Calculated properties

Cs6SrBr8 in R-3 by r²SCAN+rVV10 shifted to the HSE06 gap => refractive index at long wavelengths 1.66, electronic permittivity 2.76, refractive index at 589 nm 1.69, birefringence at long wavelengths 0.000, birefringence at 589 nm 0.001, Abbe number 38
SrCaMgAsBi in Cmc2_1, #36 by PET-OMAD-S (machine-learned potential) => formation energy -0.94 eV per atom
CaPu2F11 in Ibam by r²SCAN+U => calculated band gap with spin-orbit coupling 0.00 eV
Y3ZnNiCuAl3 in P-6, #174 by DFT-r2SCAN => density of states within about 0.2 eV of the Fermi level 0.657 states/eV per atom
perovskite YTiO3 in Pnma, #62 by r²SCANh => net magnetic moment 0.20 μB per atom [observed: saturation moment per atom 0.166 μB (single crystal)]
Sr4CdS5 in I4/mmm, #139 by DFT-HSE06 (remark: without LO-TO splitting) => highest zone-center phonon frequency 323 cm⁻¹
BaHfF6 (barium hexafluorohafnate) in Cmme, #67, Al on the Hf site (Al_Hf) by r²SCAN with HSE06 band edges (remark: further charges may be stable) => unpaired electrons (charge 0) 1, unpaired electrons (charge -1) 0.00
NaCdAsO4 in I-4, #82, lattice parameters set to NaZnAsO4 values by DFT (LDA) (remark: doubtful: it relaxed to a cell whose proportions differ from the given one's by over 8%) => calculated smallest direct gap 2.736 eV
CrO3 (chromium(VI) oxide) in Pnma, #62 by r²SCAN+rVV10 => field gradient Vzz (Cr) -3.93 ×10²¹ V/m², field gradient's asymmetry (Cr) 0.19, quadrupole coupling size (Cr) 14.2 MHz, highest NQR line (Cr) 7.16 MHz
Cu3AuS2 in P1, #1, electrons by r²SCAN+SOC (remark: The undoped crystal's own electrons and holes change the coefficient by 10 μV/K or more up to 10¹⁸ per cm³ at 600 K and up to 10¹⁹ at 900 K, and the second set's often at heavier doping and lower temperature too. Those values hang on the gap, and on giving electrons and holes the same relaxation time. r2SCAN usually makes a gap too narrow. HSE06 gives these bands a gap of 1.12 eV) => Seebeck coefficient at 900 K (doping 1e+18 per cm³) -180 μV/K, Seebeck coefficient at 900 K (doping 1e+19 per cm³) -343 μV/K, Seebeck coefficient at 900 K (doping 1e+20 per cm³) -224 μV/K, Seebeck coefficient at 900 K (doping 1e+21 per cm³) -79 μV/K
AgPS in Pnma, #62, pressurized to 0.5 GPa by DFT-r2SCAN => volume 20.5 Å³ per atom
sulvanite-type Cu3VTe4 in P-43m by GW (G0W0 from r²SCAN) => calculated least direct gap 1.44 eV, quasiparticle weight at valence top 0.73, quasiparticle weight at conduction bottom 0.67, calculated band gap with spin-orbit coupling 1.08 eV, calculated least direct gap with spin-orbit coupling 1.43 eV
CoAlIrO6 in P-31c, #163 by r²SCAN+U => quadrupole coupling size (Al) 2.15 MHz, highest NQR line (Al) 0.601 MHz, field gradient Vzz (O) 6.22 ×10²¹ V/m², field gradient's asymmetry (O) 0.17, quadrupole coupling size (O) 3.85 MHz, highest NQR line (O) 1.15 MHz
HfNb2Al2 in P4/mbm, #127 by DFT-r2SCAN => quadrupole coupling size (Nb) 52.2 MHz, highest NQR line (Nb) 8.66 MHz, field gradient Vzz (Al) 0.82 ×10²¹ V/m², field gradient's asymmetry (Al) 0.14, quadrupole coupling size (Al) 2.91 MHz, highest NQR line (Al) 0.871 MHz
Rh2SbO6 in P4_2/mnm, #136 by DFT-r2SCAN (remark: metallic, and in good metals electrons carry most of the heat) => bulk over shear modulus 2.45, longitudinal sound speed 7.23 km/s, transverse sound speed 3.72 km/s, mean sound speed 4.16 km/s, Debye temperature 559 K, minimum lattice thermal conductivity 1.7 W/(m K)
CdIBr in P3m1 by DFT-HSE06 => calculated least direct gap 3.23 eV, calculated band gap with spin-orbit coupling 2.81 eV, calculated least direct gap with spin-orbit coupling 2.85 eV
Ba3CrZr2O9 in C2/m by r²SCAN+U => bulk over shear modulus 1.59, longitudinal sound speed 6.93 km/s, transverse sound speed 4.06 km/s, mean sound speed 4.50 km/s, Debye temperature 558 K, minimum lattice thermal conductivity 1.5 W/(m K)
TlSr2Al2F11 in I4/mmm, #139 by r²SCAN shifted to the HSE06 gap+SOC => refractive index at long wavelengths 1.51, electronic permittivity 2.27, refractive index at 589 nm 1.52, birefringence at long wavelengths 0.002, birefringence at 589 nm 0.003, Abbe number 62
BaSr2TcO6 in Pc, #7 by DFT-HSE06 => calculated band gap 1.15 eV
rock-salt thulium bismuthide by r²SCAN+rVV10 => states at Fermi level with spin-orbit coupling 0.14 per eV per atom
Ni8P in I4/mmm by DFT-r2SCAN => mean Bader charge (Ni) 0.05 e, mean Bader charge (P) -0.36 e
Cd2PbS2Te in Imm2, #44 by DFT-HSE06 => calculated smallest direct gap 2.258 eV
spinel MnFe2O4 in Fd-3m, on the r2SCAN+U structure by CAM-B3LYP => calculated least direct gap 4.43 eV
Mg6AgAl2 in P-62m, #189 by DFT-r2SCAN => mean Bader charge (Mg) 1.42 e, mean Bader charge (Ag) -3.10 e, mean Bader charge (Al) -2.70 e